kosmochlor (NaCrSi2O6) by BLYP -> formation energy -2.55 eV per atom
Ni8ZnSi2 (space group Immm, orthorhombic) by DFT-r2SCAN -> density of states at the Fermi level 0.55 per eV per atom
YAl2GaN4 (space group Pm, monoclinic) by DFT-PBEsol -> lowest ω_opt(Γ) (< 0 if imaginary) 118.3 cm⁻¹, ⟨ε∞⟩ 5.832, polarization-averaged long-wavelength refractive index 2.415
Sc6SnS4 (space group Cmcm) by DFT-r2SCAN -> volume-normalised absorption cross-section of a small spherical particle in water over 400–700 nm 31 μm²/μm³, volume-normalised absorption cross-section of a small spherical particle in water over 700–1350 nm 6.8 μm²/μm³
Zr3Hf2TiGe2P (space group Amm2, orthorhombic), Amm2 order with 67% unlike pairs by MACE-MPA-0 (machine-learned potential) -> atomic volume 18.5 Å³/atom
(Br3)(AsF6) (space group P-1, triclinic) by r2SCAN+rVV10 -> Bader volume averaged over As sites 5.0 Å^3, Bader volume averaged over Br sites 29.8 Å^3, Bader volume averaged over F sites 14.7 Å^3
NbSn2 (space group Fddd, orthorhombic), (011) face, outermost layer Sn, subsurface Nb, Sn, Sn and Nb by DFT-r2SCAN -> E_surf 1.07 J/m^2
La3In2 (space group Immm, orthorhombic), -3.6% biaxial strain in the (010) plane, other dimensions held by rMS-RPBEl -> density of states within about 0.2 eV of the Fermi energy 0.761 states/eV per atom
Eu2(AsO4)(CO3) (space group P-1, triclinic) by DFT-r2SCAN -> Vzz at the C nucleus 3.05 ×10²¹ V/m², C quadrupolar asymmetry parameter ηQ 0.14, Vzz at the As nucleus 3.39 ×10²¹ V/m², As quadrupolar asymmetry parameter ηQ 0.90, magnitude of e²qQ/h at the As site 25.5 MHz, highest-frequency As NQR line 14.3 MHz
orthorhombic NiSi (001) deposited on monoclinic InNbO4 (010) by r2SCAN+rVV10 -> minimum interfacial distance 1.69 Å, interface dipole potential 1.28 eV
VZn13 (space group C2/m) by DFT-r2SCAN -> 3d orbital population per V atom (occupied states) 4.6, mean energy of the filled vanadium 3d states measured from the Fermi level -1.33 eV, 3d orbital population per Zn atom (occupied states) 10, mean energy of the filled zinc 3d states measured from the Fermi level -7.65 eV
Pt5CuZn6 (space group Cmmm, orthorhombic) by DFT-r2SCAN -> lightness in the CIE L*a*b* color space 80, redness (a*) 1, CIELAB b* 7, CIELAB chroma C* 7
La2(SO4)3 (space group R-3c, rhombohedral) by DFT-r2SCAN -> electron effective mass mn* (density of states) 45 mₑ, effective density of states in the conduction band at 300 K 7.5e+21 per cm³, energy distance from the lowest conduction band to the next 0.00 eV, mh* 9.4 mₑ, hole DOS effective mass 15 mₑ, NV (300 K) 1.5e+21 per cm³
Ba3SrTi4O12 (space group I4mm, tetragonal), hole carriers by HSE06 with spin–orbit coupling -> thermoelectric power at 300 K and a carrier density of 1e+18 cm⁻³ 632 μV K⁻¹, thermoelectric power at 300 K and a carrier density of 1e+19 cm⁻³ 435 μV K⁻¹, thermoelectric power at 300 K and a carrier density of 1e+20 cm⁻³ 242 μV K⁻¹, thermoelectric power at 300 K and a carrier density of 1e+21 cm⁻³ 72 μV K⁻¹
ML phosphorene contacted by Sn (101) by r2SCAN+rVV10 with HSE06 band edges (remark: this method failed a lab check: a barrier's change between two contacts, against spectra) -> Ec − EF at the interface 0.431 eV, EF − Ev at the interface 1.09 eV
4H-SiC (space group P63mc), P on Si's site next to Sc on Si's site by DFT-HSE06 -> net spin moment at charge +1 1 μ_B, net spin moment at charge 0 0 μ_B
ScMgPd6 (space group P4/mmm, tetragonal) by PET-MAD-S 1.6 (machine-learned potential) -> elastic stiffness c44 74.21 GPa, polycrystalline Poisson's ratio ν (Hill average) 0.328, longitudinal acoustic velocity (polycrystalline average) 4.578 km/s, isotropic aggregate VS 2.318 km/s, elastic Debye temperature θD 310.3 K
Sc3ZnIn (space group Cmcm, orthorhombic) by DFT-r2SCAN -> volume dependence of the magnetic moment, ∂ln m/∂ln V 0.02, bulk modulus B 71.3 GPa
BaCd2Ti2O7 (space group Imm2) by r2SCAN shifted to the HSE06 gap -> direct-transition absorption onset at α = 1 × 10⁴ cm⁻¹ 4.13 eV, calculated blueshift of the absorption onset from the bandgap 0.85 eV, direct-transition absorption onset at α = 10 × 10⁴ cm⁻¹ 4.21 eV, coefficient of direct absorption for 589 nm light 0.00 per μm, ideal solar cell efficiency for a 0.5 μm thick absorber with direct absorption only 0.0 %
Na3SiB3O8 (space group P-4, tetragonal), (001) face by DFT-r2SCAN -> E_surf 0.50 J/m^2
Mg14CoFeO16 (space group P4/mmm, tetragonal) by r2SCAN+U and HSE06 -> ε_inf 3.19, lattice contribution to the permittivity ε_latt 7.08, refractive index 1.79, birefringence δ 0.018, reflectivity below the band gap 0.080, electronic polarisability 30.2 Å³ per formula unit
Pa2AsN2 (space group P-3m1, trigonal) by DFT-r2SCAN -> atomic volume 17.9 Å³/atom
chalcopyrite ZnSnAs2 (space group I-42d, tetragonal) by evGW0@r2SCAN -> calculated bandgap energy 0.66 eV [lab value: band gap = 0.75 eV]
PbZnNiO4 (space group Imma, orthorhombic) by r2SCAN+U -> nearest-neighbour Zn–O distance 1.99 Å, nearest-neighbour Ni–O distance 2.08 Å, nearest-neighbour Pb–O distance 2.13 Å
Ge2AlTaO6 (space group R3, rhombohedral), 2D sheet, 2 layers by rev-vdW-DF2 -> cleaving energy 0.20 J/m^2
Zn2(PO4)F (space group C2/c) by DFT-r2SCAN -> bulk elastic modulus 134 GPa
Ni2SnSb (space group P-6m2, hexagonal) by r2SCAN+rVV10 -> bulk elastic modulus 134 GPa
LiMg3(PO4)(P2O7) (space group Pnma, orthorhombic) by DFT-r2SCAN -> energy above the hull (EAH) 0.0 meV/atom, cohesive energy (E_coh) 5.45 eV per atom, ρ_calc 2.92 g cm⁻³
BiInS3 (space group Ama2, orthorhombic) by r2SCAN+rVV10 and r2SCAN -> electron Fröhlich parameter αe 0.982, polaron binding energy for electrons 30 meV, conduction-band polaron mass 0.43 mₑ, average longitudinal optical (LO) phonon energy 30 meV
GeSiS3 (space group P21/c, monoclinic), Ge(Si) by DFT-HSE06 -> transition level ε(0/-2) measured from the VBM 2.15 eV, transition level ε(0/-2) measured down from the CBM 0.75 eV
Ni(VO)2(PO4)2·4H2O (space group I4/m, tetragonal) by r2SCAN+U -> atomic volume 9.6 Å³/atom
Y3Zr3NiTe2 (space group P-62m) by DFT-r2SCAN -> volume-normalised absorption cross-section of a small spherical particle in water over 400–700 nm 15 μm²/μm³, volume-normalised absorption cross-section of a small spherical particle in water over 700–1350 nm 6.2 μm²/μm³